Computed values

the tetragonal BaTiO₃ (100)/MgGeP₂ (001) heterojunction was studied in r2SCAN+rVV10 with HSE06 band edges, where its band offset VBM(BaTiO₃) − VBM(MgGeP₂) equals -3.10 eV and its band offset CBM(BaTiO₃) − CBM(MgGeP₂) equals -1.90 eV.
Within MACE-MPA-0 (machine-learned potential), Mg₇S₅SeTe (R3m) is found to have a bulk modulus K of 66 GPa.
When SrAu2In2 (Pnma) is measured, the volume is 24.10 Å³/atom (273 K, diffraction). Within HSE12s, SrAu₂In₂ (P4/nmm) is found to have a volume of 25.3 Å^3/atom.
Within HSE06 + SOC, the InGaN (In fraction 0.25)/AlGaN (Al fraction 0.6875) heterojunction, coherently strained to (10−10)-oriented GaN is found to have a band offset CBM(Al₀.₆₈₇₅Ga₀.₃₁₂₅N) − CBM(In₀.₂₅Ga₀.₇₅N) of 1.27 eV, a calculated Eg(In₀.₂₅Ga₀.₇₅N) of 2.43 eV and a calculated Eg(Al₀.₆₈₇₅Ga₀.₃₁₂₅N) of 4.28 eV.
Within HSE06 + SOC, negative charge carriers (e⁻) in TaS₃ (P2₁/m) is found to have a thermopower at 600 K for a doping level of 1e+18 cm⁻³ of -256 μV/K, a thermopower at 600 K for a doping level of 1e+19 cm⁻³ of -332 μV/K, a thermopower at 600 K for a doping level of 1e+20 cm⁻³ of -159 μV/K and a thermopower at 600 K for a doping level of 1e+21 cm⁻³ of -24 μV/K.
Within r2SCAN+U, Li2MnBr4 (Cmmm) is found to have a zz component of the Li electric-field-gradient tensor in its principal axis system of 0.00 ×10²¹ V/m², a zz component of the Mn electric-field-gradient tensor in its principal axis system of 0.32 ×10²¹ V/m², a ηQ(Mn) of 0.02, a magnitude of e²qQ/h at the Mn site of 2.55 MHz and a highest NQR transition frequency for Mn of 0.764 MHz.
Within HSE06, magnesium replacing boron neighboring a boron vacancy defect in c-BN (remark: Mg_B–v_B(+1) can rearrange into a lower defect; the host may rearrange around Mg_B–v_B(+1); Mg_B–v_B can rearrange into a lower defect; shallow levels aren't counted) is found to have a highest stable q of 1 e.
Within r2SCAN, the In_Te–Te_In double antisite in InNbTeO₅(TeO₃) (Pca2₁) (charge: 0) is found to have a formation energy of a pair of neighbouring anti-site defects of 1.87 eV.
YO(OH) (P2₁/m) was studied in r2SCAN, where its mean atoms-in-molecules (AIM) charge on Y equals 2.24 e, its mean atoms-in-molecules (AIM) charge on O equals -1.40 e and its mean atoms-in-molecules (AIM) charge on H equals 0.56 e.
ordered Rb₀.₅K₀.₅ZnAs (P-3m1) was studied in LAK, where its calculated band gap equals 1.08 eV.
Within r2SCAN, Hf₂IrSi₂ (P4/mbm) is found to have a modulus of rigidity of 121 GPa, an E-modulus of 301 GPa, a Poisson ratio (ν) of 0.25, a mass density of 12.4 g/cm^3, an inverse volume compressibility of 196 GPa and a universal anisotropy of 0.14.
Within r2SCAN + SOC, negative charge carriers (e⁻) in alpha-La₂W₂O₉ (remark: The electrons are so heavy that they may hop rather than move in bands, which the calculation assumes) is found to have a thermopower at 600 K for a doping level of 1e+18 cm⁻³ of -724 μV/K, a thermopower at 600 K for a doping level of 1e+19 cm⁻³ of -526 μV/K, a thermopower at 600 K for a doping level of 1e+20 cm⁻³ of -327 μV/K and a thermopower at 600 K for a doping level of 1e+21 cm⁻³ of -121 μV/K.